{"formula": "Cs2SrGeO4", "sg": "Pmn21", "xc": "DFT-r2SCAN", "mean atomic volume [Å3/atom]": 22.3}
{"formula": "Tc₂TaZr", "sg": "#225", "xc": "anisotropic Eliashberg theory in PBEsol", "anisotropic Eliashberg Tc [K]": 1.2}
{"formula": "CdO", "sg": "#225", "measured": "highest zone-centre phonon = 262 cm⁻¹ (rocksalt, infrared measurements)", "xc": "SevenNet-0 (machine-learned potential)", "remark": "without LO-TO splitting", "ω_max(Γ) [cm^-1]": 238}
{"formula": "Zn₂RhNi₂", "sg": "#65", "xc": "DFT-r2SCAN", "remark": "the magnetic order is undecided", "net magnetic moment μ [Bohr magnetons per atom]": 0.17}
{"formula": "Zn₂STe", "sg": "#160", "case": "uniaxial strain ∥ [0001]: -1.5%, transverse dimensions constant", "xc": "DFT-PBEsol", "average nearest-neighbor distance [Å]": 2.385, "shortest bond length from Zn to its first coordination sphere [Å]": 2.291, "longest center-to-vertex distance in the Zn coordination polyhedron [Å]": 2.603}
{"formula": "Sn2ScTaO6", "sg": "Fm-3m", "case": "at 5 GPa", "xc": "DFT-r2SCAN", "hole effective mass mh* harmonically averaged over directions [m_e]": 0.397}
{"formula": "Rh₁₆Hf₆Si₇", "sg": "#225", "xc": "DFT-r2SCAN", "mean atomic volume [Å3/atom]": 14.6}
{"formula": "α-Hf", "xc": "WC", "average DOS within approximately ±0.2 eV of the Fermi level [states/eV per atom]": 0.795, "average band velocity magnitude at EF [10⁵ m/s]": 3.930}
{"formula": "BC8 Sn", "measured": "Sn (α): band gap = 0.0 eV (300 K, direct)", "xc": "vdW-DF2", "computed E_gap [eV]": 0.00}
{"formula": "RbBr", "sg": "#225", "case": "cell parameters taken from RbI", "xc": "DFT-PBEsol", "average nearest-neighbor distance [Å]": 3.647, "mean Br-site bond distance (CN = 6) [Å]": 3.647}
{"formula": "AlGeTe3", "sg": "R-3", "xc": "r²SCAN+D4", "energy of exfoliation [meV Å⁻²]": 13.9}
{"formula": "zincblende SiC", "case": "strained +3.6% in shear between [001] and [110]", "measured": "unstrained SiC (zincblende, F-43m): electron mass = 0.31 m_e", "xc": "DFT-r2SCAN", "remark": "doubtful", "conduction-band effective mass [m_e]": 0.29}
{"formula": "Ni₄Co₉Fe₂Gd₃", "sg": "#191", "xc": "DFT-r2SCAN", "density [g cm⁻³]": 8.93, "energy relative to competing phases [meV atom⁻¹]": 67, "cohesive energy [eV per atom]": 4.71, "total DOS at the Fermi energy [per eV per atom]": 0.75}
{"formula": "NaCu2VO4", "sg": "I-42m", "case": "no spin", "xc": "DFT-r2SCAN", "density [g cm⁻³]": 4.56, "cohesive energy [eV per atom]": 4.80}
{"formula": "Ru2GeSi", "sg": "P21", "xc": "the RPA on formation and cohesion (on PBEsol's orbitals)", "RPA formation energy [eV per atom]": -0.45, "cohesive energy in the random-phase approximation [eV per atom]": 5.69}
{"formula": "CrFeF₆", "sg": "#148", "case": "start: r²SCAN", "xc": "G₀W₀@r²SCAN", "r2SCAN+G0W0 band gap [eV]": 3.73, "G0W0/r2SCAN lowest spin-allowed direct bandgap [eV]": 3.76, "CBM spin splitting (G0W0, r²SCAN starting point) [eV]": 2.32, "quasiparticle spin splitting of the VB edge in r²SCAN-based G_0W_0 [eV]": 1.65}
{"formula": "Li₃CsF₄", "sg": "#129", "xc": "r²SCAN+rVV10", "mean atomic volume [Å3/atom]": 12.0}
{"formula": "Mg₃BaLi", "sg": "#5", "xc": "DFT-r2SCAN", "density [g cm⁻³]": 2.41, "cohesive energy [eV per atom]": 1.80, "total DOS at the Fermi energy [per eV per atom]": 0.746}
{"formula": "Rb2InBrCl2", "sg": "P4/nmm", "xc": "optB86b-vdW", "net magnetic moment μ [Bohr magnetons per atom]": 0.00}
{"formula": "TiSiO₄", "sg": "#65", "xc": "DFT-PBE", "transverse acoustic velocity vT in polycrystalline form [km/s]": 5.902, "θD from elastic constants [K]": 924.9}
{"formula": "Li5GaS4", "sg": "P21/m", "xc": "DFT-PBE", "formation energy from the elements [eV per atom]": -1.21}
{"formula": "RbCs₂I₃", "sg": "#123", "xc": "HSEsol", "formation energy from the elements [eV per atom]": -1.66}
{"formula": "TaMoC₂", "sg": "#160", "xc": "PET-MAD-S 1.6 (machine-learned potential)", "lowest Γ-point phonon frequency excluding acoustic modes (imaginary reported as negative) [cm^-1]": 97.85}
{"formula": "AlY₃N", "sg": "#221", "xc": "DFT-r2SCAN", "intraband plasma energy at the r2SCAN level [eV]": 3.22, "r2SCAN resistivity of a square wire of width 8 nm at 300 K [micro-ohm cm]": 58.3, "ρph(77 K) from Ziman's formula with r2SCAN [micro-ohm cm]": 3.41, "phonon-limited temperature coefficient of resistivity α (r2SCAN, 300 K) [% per K]": 0.38, "r2SCAN Drude scattering time τ at 300 K [fs]": 18.6, "resistivity ratio of the least conductive to the most conductive direction at the r2SCAN level": 1}
{"formula": "MnCl₃", "sg": "#9", "xc": "DFT-HSE06", "computed E_gap [eV]": 1.68}
{"formula": "Ti₅Te₄", "sg": "#87", "measured": "volume = 21.65 Å³/atom (diffraction)", "xc": "DFT-r2SCAN", "mean atomic volume [Å3/atom]": 22.4}
{"formula": "HfP₂S₆", "sg": "#43", "xc": "r²SCAN+rVV10", "formation energy from the elements [eV per atom]": -0.78}
{"formula": "TlSbCl₆", "sg": "#148", "xc": "DFT-HSE06", "computed E_gap [eV]": 3.15}
{"formula": "HfSiC₂", "sg": "#160", "xc": "MACE-MPA-0 (machine-learned potential)", "remark": "without LO-TO splitting", "ω_max(Γ) [cm^-1]": 633}
{"formula": "VBaN₂I", "sg": "#20", "xc": "r²SCAN+rVV10", "energy relative to competing phases [meV atom⁻¹]": 100}
{"formula": "Os₂Si", "sg": "#139", "xc": "DFT-PBE", "density [g cm⁻³]": 16.82, "energy relative to competing phases [meV atom⁻¹]": 169, "cohesive energy [eV per atom]": 7.20, "total DOS at the Fermi energy [per eV per atom]": 0.79}
{"formula": "CdIr₄Y", "sg": "#216", "xc": "PBEsol with the coupling to phonons", "Sommerfeld coefficient [mJ/(mol K²)]": 50.33}